Calculated properties

1. C24H22Cl2CoN6O2 in P-1, no. 2: r2SCAN+rVV10 shifted to the HSE06 gap threshold energy for direct absorption of 1 per micrometer 4.38 eV, theoretical energy difference ΔE (absorption onset minus band gap) 0.60 eV, threshold energy for direct absorption of 10 per micrometer 6.06 eV, coefficient of direct absorption for 589 nm light 0.00 per μm, maximum theoretical PV efficiency for a 0.5-micrometer-thick absorber (direct absorption only) 0.0 %
2. Cu3PS4 in I-42m, no. 121: DFT (r2SCAN) Fröhlich α (electrons) 0.238, binding energy of the electron polaron 11 meV, polaron effective mass m*_p (electron) 0.64 m₀, hole Fröhlich parameter α_h 0.253, binding energy E_pol of a hole polaron 11 meV, hole polaron effective mass 0.69 m₀
3. LaNb2Os2 in I4/mmm, no. 139: DFT (PBEsol) net spin moment 0.00 μB/atom
4. Zr2Si in I4/mcm: DFT (r2SCAN) rms thermal displacement of Zr atoms parallel to c at 298 K 0.061 Å, u_rms of Zr perpendicular to c at 298 K 0.061 Å, rms thermal displacement of Si atoms parallel to c at 298 K 0.070 Å, u_rms of Si perpendicular to c at 298 K 0.066 Å
5. sphalerite ZnSe: BEEF-vdW modulus of elasticity in shear (isotropic) 26.2 GPa, Young's modulus (isotropic average) 67.5 GPa, polycrystalline Poisson's ratio ν 0.287, elastic stiffness constant C11 74.7 GPa, elastic stiffness constant C12 41.8 GPa, elastic stiffness constant C13 41.8 GPa [measured: shear modulus = 29.1 GPa, Young's modulus = 70.3 GPa (polycrystal, CVD), Poisson's ratio = 0.28 (zinc blende), C11 = 87.2 GPa (zinc blende), C12 = 52.4 GPa (zinc blende)]
6. Mg2ZnSb6 in I4_122, no. 98: r2SCAN+rVV10 shear modulus G 15 GPa, elastic modulus 40 GPa
7. LiY4Ru3 in P4/mmm: DFT (r2SCAN) spectral width of the hyperbolic regime 0.00 eV, absorptive part ε_2 of the interband dielectric function averaged from 800 to 2500 nm 28
8. HfZnAl in P6_3/mmc, no. 194: DFT (r2SCAN) (remark: metallic, and in good metals electrons carry most of the heat) Pugh's ratio B/G 1.38, P-wave velocity V_P 5.23 km/s, transverse sound velocity 3.18 km/s, average acoustic velocity 3.51 km/s, Debye characteristic temperature 407 K, minimal lattice thermal conductivity (k_min) 0.98 W/m-K
9. Y3RuO6 in R-3, no. 148: DFT (r2SCAN) E_form -3.14 eV per atom
10. PdNF in P-1, no. 2: r2SCAN+rVV10 (remark: may be too low, without LO-TO splitting) maximum phonon frequency 2259 cm^-1
11. Sr2PdLiN in P4/mmm, no. 123: hybrid DFT (HSE06) average volume per atom 21.6 A^3/atom
12. tetragonal BaNi2As2 in I4/mmm: DFT (r2SCAN) (remark: without LO-TO splitting) highest Γ-point phonon frequency 244 cm^-1 [measured: highest zone-centre phonon = 235.2 cm⁻¹ (tetragonal ThCr2Si2-type, single crystal, 300 K, polarised Raman scattering)]
13. CsRbPdCl4 in Pmmm, no. 47: N12 ε_s 5.4
14. Ta5Ni in P4/mmm, no. 123: PBEsol+DMFT largest lasting magnetic moment of any d shell in the paramagnetic regime 0.131 Bohr magnetons, maximum equal-time d-shell moment 1.079 Bohr magnetons, quasiparticle mass renormalization 1.078
15. Rb2Pt3S4 in Fmmm, no. 69, point defect V_{S}, Δμ at the growth limit of lowest defect ΔH_f: r2SCAN+rVV10 with HSE06 band edges defect formation energy at the valence band maximum (q = +2) 1.98 eV, defect formation energy at the valence band maximum (q = +1) 1.01 eV, defect formation energy at the valence band maximum (q = 0) 1.32 eV, defect formation energy at the valence band maximum (q = -1) 3.39 eV, defect formation energy at the valence band maximum (q = -2) 6.60 eV
16. PrPd4Te2 in P4_2/mnm, no. 136: DFT (r2SCAN) superconducting gap variation over the Fermi surface (r2SCAN) 40 %, intrinsic coherence length ξ_0 from r²SCAN 191 nm, clean-limit London penetration depth (r2SCAN) 99 nm, twice the first moment of the Eliashberg function α²F(ω) in r2SCAN 70 meV², logarithmically averaged phonon energy ħω_log 8.5 meV
17. Zn4SeS3 in Pmn2_1, no. 31: strained cells' stresses (r2SCAN+rVV10) P-wave modulus (AMSET input) 122 GPa
18. ScInS3 in Cmc21, Zr on Sc's site: r2SCAN+rVV10 with HSE06 band edges no. of unpaired e⁻ (charge +1) 0.00, no. of unpaired e⁻ (charge 0) 1, no. of unpaired e⁻ (charge -1) 0.00
19. C10H8CdN2O2S2 in P2_1/c, no. 14: r2SCAN+rVV10 average atomic basin volume of nitrogen from Bader analysis 9.6 Å³, average atomic basin volume of hydrogen from Bader analysis 6.1 Å³, average atomic basin volume of cadmium from Bader analysis 16.5 Å³, average atomic basin volume of carbon from Bader analysis 10.7 Å³, average atomic basin volume of oxygen from Bader analysis 15.0 Å³, average atomic basin volume of sulfur from Bader analysis 27.6 Å³
20. In12Ga2Sn5 in C2/m, no. 12: DFT (r2SCAN) density of states at the Fermi energy including spin-orbit interaction 0.47 per eV per atom
21. Fm-3m Na2O(111) deposited on R-3m RbLaSe2(0001): r2SCAN+rVV10 with HSE06 band edges E_v(Na2O) - E_v(RbLaSe2) -0.29 eV, E_c(Na2O) - E_c(RbLaSe2) 0.43 eV
22. Y2Pt2Ga in C2/c, no. 15: DFT (r2SCAN) (remark: metallic, and in good metals electrons carry most of the heat) Pugh's ratio B/G 2.99, P-wave velocity V_P 4.02 km/s, transverse sound velocity 1.93 km/s, average acoustic velocity 2.17 km/s, Debye characteristic temperature 236 K, minimal lattice thermal conductivity (k_min) 0.58 W/m-K
23. Sr3(BO3)As in P6_3/mmc, no. 194, at 300 kelvin: DFT (r2SCAN) cubic anharmonicity of the forces at classical thermal amplitudes as a percentage of the harmonic term 14, % of heat-carrying phonon scattering from 4ph processes 8, coherences' conductivity κ_C as a percentage of total lattice thermal conductivity 5
24. MgPd5As in P4/mmm: hybrid DFT (HSE06) E_form -0.70 eV per atom